DFT results

[HSE06+D3] Dy2Se3 in Pnma: volume = 23.1 Å³/atom
[DFT-PBEsol] ordered TiSe0.5S0.5 in P-3m1, 2/2 SL: calculated band gap = 0.00 eV
[PBEsol+U+D3(BJ)-ATM] VSbO5 in P4/nmm (remark: doubtful: it relaxed to a cell whose proportions differ from the given one's by over 8%): lowest optical phonon at the zone centre (negative if imaginary) = -100.6 cm⁻¹, mean electronic relative permittivity = 5.420, long-wavelength refractive index (mean over directions) = 2.328
[r²SCAN+rVV10] C16H13Cl5CoN4 in P-1: site moments (Co) = 2.49 μB
[DFT-r2SCAN] GdCo2Si2 in I4/mmm, (101) face, terminated by Si over Co: surface energy = 2.19 J/m2
[r²SCAN+rVV10] CsK2Cu2Cl7 in I4/mmm: nearest neighbours (Cu–Cl) = 2.36 Å, nearest neighbours (K–Cl) = 3.08 Å, nearest neighbours (Cs–Cl) = 3.44 Å
[r²SCAN+SOC] Lu2ZrO5 in Cmcm, free carriers (electrons): highest power factor over relaxation time (300 K) = 4.1 ×10¹⁰ W/(m K² s), highest power factor over relaxation time (600 K) = 14 ×10¹⁰ W/(m K² s), highest power factor over relaxation time (900 K) = 25 ×10¹⁰ W/(m K² s)
[DFT-HSE06] Ca2MnVO7 in Cm: sizes of the largest moments within atomic spheres (Mn) = 1.52 μB
[HSE06 with r²SCAN's spin-orbit shift] vertical SrFI/arsenene heterostructure of monolayers: calculated lower sheet's gap = 2.12 eV, calculated upper sheet's gap = 5.42 eV
[DFT-r2SCAN] tetragonal strontium titanium trioxide (remark: has imaginary modes): electronic permittivity = 5.65, refractive index = 2.38, birefringence = 0.002, reflectance below the gap = 0.166, electronic polarisability = 8.64 Å³ per formula unit, highest polar longitudinal frequency = 767 cm-1 [measured: SrTiO3 (Pm-3m): refractive index = 2.41 (visible light); SrTiO3 (cubic perovskite, Pm-3m): electronic permittivity = 5.1 (single crystal, ellipsometry); SrTiO3 (phase not stated): size of the birefringence = 0.001 (single crystal, 99% 18O-substituted, ferroelectric, approximate low-temperature maximum, zero field, rotating analyzer)]
[DFT-r2SCAN] Nb2TiSiC4 in P3m1: volume = 13.0 Å³/atom
[DFT-r2SCAN] NbV6Mo in Amm2: volume = 14.3 Å³/atom
[DFT-PBEsol] bismuth oxyselenide in I4/mmm: volume = 18.2 Å³/atom [measured: volume = 18.49 Å³/atom (diffraction)]
[PET-MAD-S 1.6 (machine-learned potential)] La4Zn2Ga in R-3m: lowest optical phonon at the zone centre (negative if imaginary) = 43.28 cm⁻¹
[r²SCAN+rVV10] film of RuAl(110) on Sr-terminated SrZrO3(010) (orthorhombic perovskite type) (remark: this method failed a lab check: a work of adhesion's change between two substrates): work of separation = 0.990 J/m², work of adhesion (at most twice the metal's surface energy) = 0.985 J/m², contact angle = 129 degrees
[r²SCAN+U] BiVO3 in P21/c: electron mass (along b) = 3.0 m_e, electron mass (at 10° from a) = 6.9 m_e, electron mass (at 10° from the normal to the ab plane) = 13 m_e
[r²SCAN with HSE06 band edges] KSnPS4 in P21/c, S_Sn, growth conditions most conducive to defect formation (remark: further charges may be stable): formation energy with Fermi level at valence band top (charge 0) = 1.04 eV, formation energy with Fermi level at valence band top (charge -2) = 3.13 eV
[PBEsol+DMFT at 600 K with a fixed double counting, paramagnetic] VNi in P4/mmm: paramagnet's gap by DMFT = 0.0 eV, mass enhancement by DMFT = 1.35, electronic heat capacity coefficient γ by DMFT, per formula unit = 6.0 mJ/(mol K²), largest instantaneous local moment along one axis by DMFT = 1.89 μB, paramagnet's largest lasting local moment along one axis by DMFT = 0.22 μB
[DFT-r2SCAN] ordered Ta0.9375Nb0.0625 in Cmmm: absorption of a small sphere in water (400 to 700 nm) = 19 μm²/μm³, absorption of a small sphere in water (700 to 1350 nm) = 3.5 μm²/μm³
[DFT-r2SCAN] S substituting for As at the TiN(001)/In0.5Ga0.5As(001) interface, 1.44 x 10^14 cm^-2 (remark: the Fermi level reaches a band edge; an idealized interface; this method failed its lab check on Si and Ge): electron barrier = -0.12 eV, hole barrier = 0.41 eV
[DFT (LDA)] Nb4AlC2P in P-6m2, neutral Al_Nb (site 1 of 2), simulation box of 32 atoms: density of states within about 0.4 eV of the Fermi level = 0.393 states/eV per atom
[DFT-r2SCAN] TiNbAlC in P63mc: resistivity from phonons at 300 K (in the basal plane) = 18.07 μΩ cm, resistivity from phonons at 300 K (along c) = 20.25 μΩ cm, electron-phonon coupling constant λ = 0.223, electrons' mean free path at 300 K = 11.12 nm [measured: TiNbAlC (P63/mmc): resistivity = 78 μΩ cm (300 K)]
[r²SCAN+rVV10 with HSE06 band edges] diarsenic triselenide in P-1, H_i: transition level above valence band (+1/-1) = 0.95 eV, transition level below conduction band (+1/-1) = 0.95 eV
[AMSET without the carriers' screening of phonons (r²SCAN's bands fitted to HSE06's, with spin-orbit coupling)] ordered Sn0.5Ge0.5Te in R3m: Seebeck coefficient with 10¹⁹ holes per cm³ at 900 K by AMSET = 111 μV/K, rate at which polar phonons scatter holes in the pure crystal at 900 K = 63.1 per ps, share of polar phonons in the pure crystal's scattering of holes at 900 K = 76 %, conductivity with 10¹⁹ holes per cm³ at 900 K by AMSET = 176 S/cm